Computed values

According to r2SCAN, CsGaS2-mC16 has an ω_max(Γ) without LO-TO splitting of 390 cm^-1, a position of the strongest Raman peak between 120 and 400 cm⁻¹ of 350 cm^-1, an absolute Raman efficiency of the dominant line in the 120–400 cm⁻¹ window of 349.5 10⁻⁹ per cm and steradian, a total Raman efficiency S_tot in the 120–400 cm⁻¹ window without LO lines of 629.0 10⁻⁹ per cm and steradian and a Raman area ratio A_peak/A_total (strongest peak within 120–400 cm⁻¹ over full spectrum) of 46 %.

At the r²SCAN+rVV10 level, rhombohedral ScInTe2 [R-3m] shows an ω_max(Γ) without LO-TO splitting of 242 cm^-1, a minimum optical vibrational frequency of 54 cm^-1 and a ν(Sc) for oscillation in unison with its own images of 184 cm^-1.

According to r²SCAN+rVV10, Cs2TiF6 [P-3m1] has an ω_max(Γ) without LO-TO splitting of 594 cm^-1, a position of the strongest Raman peak between 120 and 400 cm⁻¹ of 281 cm^-1, an absolute Raman efficiency of the dominant line in the 120–400 cm⁻¹ window of 37.4 10⁻⁹ per cm and steradian, a total Raman efficiency S_tot in the 120–400 cm⁻¹ window without LO lines of 49.2 10⁻⁹ per cm and steradian and a Raman area ratio A_peak/A_total (strongest peak within 120–400 cm⁻¹ over full spectrum) of 30 %.

At the r²SCAN+rVV10 level, monoclinic TaO2F [Cc] shows an ω_max(Γ) without LO-TO splitting of 1024 cm^-1, a position of the strongest Raman peak between 120 and 400 cm⁻¹ of 330 cm^-1, an absolute Raman efficiency of the dominant line in the 120–400 cm⁻¹ window of 46.3 10⁻⁹ per cm and steradian, a total Raman efficiency S_tot in the 120–400 cm⁻¹ window without LO lines of 258.0 10⁻⁹ per cm and steradian and a Raman area ratio A_peak/A_total (strongest peak within 120–400 cm⁻¹ over full spectrum) of 13 %.

According to r2SCAN, Cs3MgBr5 [I4/mcm] has an ω_max(Γ) without LO-TO splitting of 322 cm^-1, a position of the strongest Raman peak of 165 cm^-1, a differential Raman cross-section per unit volume of the most intense peak above 50 cm⁻¹ of 36.2 10⁻⁹ per cm and steradian, a total Raman efficiency S_tot for shifts above 50 cm⁻¹ without LO lines of 78.1 10⁻⁹ per cm and steradian and an area fraction of the strongest peak in the Raman spectrum of 46 %.

According to r²SCAN+rVV10, rhombohedral KAs2O3I [R3m] has an ω_max(Γ) without LO-TO splitting of 772 cm^-1, an absolute Raman efficiency of the dominant line in the 120–400 cm⁻¹ window of 112.7 10⁻⁹ per cm and steradian, a total Raman efficiency S_tot in the 120–400 cm⁻¹ window without LO lines of 205.0 10⁻⁹ per cm and steradian and a Raman area ratio A_peak/A_total (strongest peak within 120–400 cm⁻¹ over full spectrum) of 10 %.

At the r²SCAN+rVV10 level, monoclinic K2SnCl6 shows an ω_max(Γ) without LO-TO splitting of 316 cm^-1, a position of the strongest Raman peak between 120 and 400 cm⁻¹ of 310 cm^-1, an absolute Raman efficiency of the dominant line in the 120–400 cm⁻¹ window of 393.6 10⁻⁹ per cm and steradian, a total Raman efficiency S_tot in the 120–400 cm⁻¹ window without LO lines of 628.7 10⁻⁹ per cm and steradian and a Raman area ratio A_peak/A_total (strongest peak within 120–400 cm⁻¹ over full spectrum) of 61 %. In the lab, K2SnCl6 (Fm-3m) shows a highest zone-centre phonon of 322 cm⁻¹ (powder, Raman spectroscopy).

According to r2SCAN, cubic NaMgCoH6 [F-43m] has an ω_max(Γ) without LO-TO splitting of 1961 cm^-1, a strongest IR peak wavenumber of 1801 cm^-1, a relative contribution of the strongest band to the total infrared intensity of 77 %, a maximum IR mode intensity of 3758 km/mol per formula unit and a ΣI_IR/V (all modes) of 69.40 km/mol per Å³.

According to r2SCAN, orthorhombic RbLiCoH5 [Pmmm] has an ω_max(Γ) without LO-TO splitting of 1855 cm^-1.

At the r2SCAN level, hexagonal KBaAlF6 [P63mc] shows an ω_max(Γ) without LO-TO splitting of 651 cm^-1, a strongest IR peak wavenumber of 593 cm^-1, a relative contribution of the strongest band to the total infrared intensity of 37 %, a maximum IR mode intensity of 809 km/mol per formula unit and a ΣI_IR/V (all modes) of 17.26 km/mol per Å³.

At the r2SCAN level, SrHgTi2O6 [P42/nmc] shows an ω_max(Γ) without LO-TO splitting of 775 cm^-1.

At the r2SCAN level, cubic Li8BaPd [Fm-3m] shows an ω_max(Γ) without LO-TO splitting of 430 cm^-1, a minimum optical vibrational frequency of 14 cm^-1 and a ν(Ba) for oscillation in unison with its own images of 51 cm^-1.